{"compound": "Sr₄AlRuO₈", "space_group": "Cmmm, No. 65", "method": "r²SCAN and HSE06", "electronic permittivity": 4.40, "ionic permittivity": 12.9, "refractive index": 2.10, "birefringence": 0.097, "reflectance below the gap": 0.126, "electronic polarisability [Å³ per formula unit]": 23.4}
{"compound": "Lu₂W₃O₁₂", "space_group": "Pba2, No. 32", "method": "r²SCANh", "electronic permittivity": 3.09, "lowest optical vibration at Γ [cm⁻¹]": 40, "highest vibration at Γ, with the longitudinal shift [cm⁻¹]": 1035}
{"compound": "ScSbO4", "space_group": "Cmmm", "method": "r²SCAN", "electronic permittivity": 4.14, "ionic permittivity": 9.36, "refractive index": 2.04, "birefringence": 0.185, "reflectance below the gap": 0.116, "electronic polarisability [Å³ per formula unit]": 8.69}
{"compound": "Na₂Ni₃(PO₄)₂(OH)₂", "space_group": "C2/m, No. 12", "method": "HSE", "electronic permittivity": 2.88, "refractive index": 1.70, "birefringence": 0.030, "reflectance below the gap": 0.067, "electronic polarisability [Å³ per formula unit]": 17.8}
{"compound": "Sr₂HfSnO₆", "space_group": "P2₁/c, No. 14", "method": "r²SCAN", "electronic permittivity": 3.93, "ionic permittivity": 16.3, "refractive index": 1.98, "birefringence": 0.009, "reflectance below the gap": 0.109, "electronic polarisability [Å³ per formula unit]": 15.9}
{"compound": "Ag3PO4", "space_group": "C2/c", "method": "HSE", "electronic permittivity": 3.84, "refractive index": 1.96, "birefringence": 0.019, "reflectance below the gap": 0.105, "electronic polarisability [Å³ per formula unit]": 12.8, "measured": "Ag3PO4 (cubic, H2_1 type): refractive index 1.975 (at 589 nm)"}
{"compound": "Ba₃V₂Se₈", "space_group": "R-3m, No. 166", "method": "HSE", "electronic permittivity": 7.21, "refractive index": 2.69, "birefringence": 0.202, "reflectance below the gap": 0.209, "electronic polarisability [Å³ per formula unit]": 61.2}
{"compound": "KBS₂", "space_group": "R-3c, No. 167", "method": "r²SCAN", "electronic permittivity": 3.35, "ionic permittivity": 2.85, "refractive index": 1.83, "birefringence": 0.344, "reflectance below the gap": 0.086, "electronic polarisability [Å³ per formula unit]": 10.4}
{"compound": "Na4Ni(P2O7)F2", "space_group": "Imma", "method": "HSE", "electronic permittivity": 2.22, "refractive index": 1.49, "birefringence": 0.007, "reflectance below the gap": 0.039, "electronic polarisability [Å³ per formula unit]": 14.1}
{"compound": "ThP2S6", "space_group": "P42/m", "method": "HSE", "electronic permittivity": 4.69, "refractive index": 2.17, "birefringence": 0.243, "reflectance below the gap": 0.136, "electronic polarisability [Å³ per formula unit]": 31.0}
{"compound": "K₂UO₄", "space_group": "I4/mmm, No. 139", "method": "r²SCAN", "electronic permittivity": 3.56, "ionic permittivity": 8.34, "refractive index": 1.89, "birefringence": 0.246, "reflectance below the gap": 0.094, "electronic polarisability [Å³ per formula unit]": 13.7}
{"compound": "TiSnF₆", "space_group": "P1, No. 1", "method": "r²SCAN", "electronic permittivity": 2.96, "lowest optical vibration at Γ [cm⁻¹]": 36, "highest vibration at Γ, with the longitudinal shift [cm⁻¹]": 725, "mean frequency of the polar vibrations [cm⁻¹]": 69}
{"compound": "Cu₂O", "space_group": "I4₁/amd, No. 141", "method": "r²SCAN", "electronic permittivity": 14.1, "ionic permittivity": 5.83, "refractive index": 3.75, "birefringence": 0.514, "reflectance below the gap": 0.335, "electronic polarisability [Å³ per formula unit]": 6.75, "measured": "Cu2O (Pn-3m): electronic permittivity 6.46; Cu2O (cuprite, Pn-3m): refractive index 2.849 (298 K, red light)"}
{"compound": "Y₂Zr₂O₇ pyrochlore", "method": "HSE", "electronic permittivity": 4.11, "refractive index": 2.03, "birefringence": 0.000, "reflectance below the gap": 0.115, "electronic polarisability [Å³ per formula unit]": 17.5}
{"compound": "SrAlH₅", "space_group": "Pbcm, No. 57", "method": "r²SCAN", "electronic permittivity": 4.22, "ionic permittivity": 9.46, "refractive index": 2.05, "birefringence": 0.063, "reflectance below the gap": 0.119, "electronic polarisability [Å³ per formula unit]": 8.97}
{"compound": "Cs₂TeS₂", "space_group": "Cmc2₁, No. 36", "method": "r²SCAN", "electronic permittivity": 4.72}
{"compound": "Mg₃Ni₃PdO₈", "space_group": "R-3m, No. 166", "method": "r²SCAN+U and HSE06", "electronic permittivity": 4.18, "ionic permittivity": 5.23, "refractive index": 2.04, "birefringence": 0.129, "reflectance below the gap": 0.118, "electronic polarisability [Å³ per formula unit]": 18.3}
{"compound": "SrZr₄(AsO₄)₆", "space_group": "R-3, No. 148", "method": "r²SCAN", "electronic permittivity": 3.05, "ionic permittivity": 8.41, "refractive index": 1.75, "birefringence": 0.002, "reflectance below the gap": 0.074, "electronic polarisability [Å³ per formula unit]": 54.5}
{"compound": "AgMn(SeO₄)₂", "space_group": "P-1, No. 2", "method": "r²SCAN and HSE06", "remark": "has imaginary modes", "electronic permittivity": 3.56, "refractive index": 1.89, "birefringence": 0.147, "reflectance below the gap": 0.094, "electronic polarisability [Å³ per formula unit]": 16.9, "highest polar longitudinal frequency [cm-1]": 952}
{"compound": "BiSiTe₃", "space_group": "R-3, No. 148", "method": "r²SCAN and r²SCAN+rVV10", "electronic permittivity": 13.1, "ionic permittivity": 11.9, "refractive index": 3.62, "birefringence": 0.864, "reflectance below the gap": 0.322, "electronic polarisability [Å³ per formula unit]": 32.2}
{"compound": "SrSeO₃", "space_group": "P2₁/m, No. 11", "method": "HSE", "electronic permittivity": 3.12, "refractive index": 1.77, "birefringence": 0.117, "reflectance below the gap": 0.077, "electronic polarisability [Å³ per formula unit]": 7.57}
{"compound": "SrAgAs", "space_group": "P6₃/mmc, No. 194", "method": "HSE", "electronic permittivity": 12.1, "refractive index": 3.48, "birefringence": 0.843, "reflectance below the gap": 0.306, "electronic polarisability [Å³ per formula unit]": 14.0}
{"compound": "Li₃P₇", "space_group": "P2₁2₁2₁, No. 19", "method": "HSE", "electronic permittivity": 5.95, "refractive index": 2.44, "birefringence": 0.018, "reflectance below the gap": 0.175, "electronic polarisability [Å³ per formula unit]": 29.3}
{"compound": "Y₂CoPdO₆", "space_group": "P2₁/c, No. 14", "method": "r²SCAN+U and HSE06", "electronic permittivity": 6.27, "ionic permittivity": 10.0, "refractive index": 2.50, "birefringence": 0.079, "reflectance below the gap": 0.184, "electronic polarisability [Å³ per formula unit]": 17.4}